DFT results

Q: What does DFT-r2SCAN give for Y3Ga8 in P6/mmm (no spin)?
A: The volume is 21.4 Å³/atom.

Q: What does SCAN give for CaGe2 in I4/mmm?
A: The computed band gap is 0.00 eV.

Q: What does r2SCAN+D4 give for MoPTe in P63/mmc?
A: The magnetic moment is 0.00 μB/atom.

Task: estimate the DFT-r2SCAN result for BaNaH3 in I4/mcm.
Answer: magnetic moment 0.00 μB/atom

Task: estimate the r2SCAN+U result for VFeO4 in Cmcm.
Answer: formation energy -2.07 eV/atom
Experiment gives VFeO4 (P-1) a formation enthalpy of -277.72 kcal/mol (298 K).

Q: What does DFT-r2SCAN give for Al2InN3 in I-4m2?
A: The hole mass (harmonic mean over directions) is 0.561 m_e.

Q: What does DFT-r2SCAN give for Li2O2 in P21/c?
A: The volume is 8.6 Å³/atom.
As measured, Li2O2 (P63/mmc) has a volume of 8.47 Å³/atom (diffraction).

Task: estimate the DFT-PBE result for Ta substituting for Nb in NbRu2Al in Fm-3m (1 in 8).
Answer: density of states within about 0.4 eV of the Fermi level 0.117 states/eV per atom

Q: What does r2SCAN+rVV10 give for KLiLu2Te4 in R-3m?
A: The magnetic moment is 0.00 μB/atom.

Task: estimate the DFT-HSE06 result for NbAlRa2O6 in Fm-3m.
Answer: computed band gap 4.45 eV

Q: What does DFT-r2SCAN give for CaB2O4 in Ama2?
A: The formation energy is -2.89 eV/atom.
In experiments on CaB2O4 (Pbcn), the formation enthalpy is -2030.9 kJ/mol (single crystal, 298 K).

Q: What does DFT-PBE give for TiZr2N3 in I4/mmm?
A: The density of states within about 0.2 eV of the Fermi level is 0.380 states/eV per atom.

Task: estimate the DFT-PBEsol result for Al2Cu in P-3m1 (at the lattice parameters of NiAl2).
Answer: resistivity from phonons at 300 K (in the basal plane) 3.699 μΩ cm, resistivity from phonons at 300 K (along c) 7.035 μΩ cm, electron-phonon coupling constant λ 0.236 and electrons' mean free path at 300 K 23.92 nm
Measurements on unstrained Al2Cu (I4/mcm) find a resistivity of 6.5 μΩ cm (295 K).

Task: estimate the DFT-r2SCAN result for Na3SbS3 in P213.
Answer: magnetic moment 0.00 μB/atom

Q: What does GLLB-SC give for calcite-type AlBO3 in R-3c?
A: The electron effective mass is 1.18 m_e.

Q: What does HSE06 multiphonon and radiative capture in SRH statistics give for 400 nm thick Ga20In16N36 with a doping level of 1E17/cm³ and containing Li-O centers?
A: The log10 of the SRH lifetime is -9.02 s.